Calculated properties

optB88-vdW gives AlCo7 (Fm-3m, no. 225) a volume of 11 Å³ per atom.
SevenNet-l3i5+D3(BJ) (machine-learned potential) gives pyrite-type GeN2 ((001) in-plane biaxial strain of +1.5%) a volume of 9 Å³ per atom.
r²SCAN gives ordered Cd0.5Zn0.5Rh (Fm-3m, no. 225) a volume of 15 Å³ per atom.
PET-OMat-S (machine-learned potential) gives MnMo3V4 (Im-3m, no. 229) a volume of 14 Å³ per atom.
r²SCAN predicts that AsCsH2O4 (Fdd2, no. 43) has a volume of 16 Å³ per atom. In the lab, AsCsH2O4 (Fdd2) shows a volume of 15.72 Å³/atom (diffraction).
PET-OMat-S (machine-learned potential) gives Al2CaCuGa (I4mm, no. 107) a volume of 19 Å³ per atom.
r2SCAN+U predicts that Mn2O7PV (Cm, no. 8) has a volume of 12 Å³ per atom.
PET-OMAD-S+D3(BJ) (machine-learned potential) gives BSe (R-3m, no. 166) a volume of 15 Å³ per atom.
BLYP gives SSeTi (Imma, no. 74) (1/1 superlattice) a volume of 23 Å³ per atom.
r²SCAN gives Al2BaLa5N2 (P4/mmm, no. 123) a volume of 28 Å³ per atom.
Stillinger-Weber (force field) gives 4H-ZnS (P63mc) a volume of 20 Å³ per atom. In the lab, ZnS (P63mc) shows a volume of 19.81 Å³/atom (4-layer polytype, diffraction).
r²SCAN gives B2Ba3O6 (R-3c, no. 167) a volume of 16 Å³ per atom.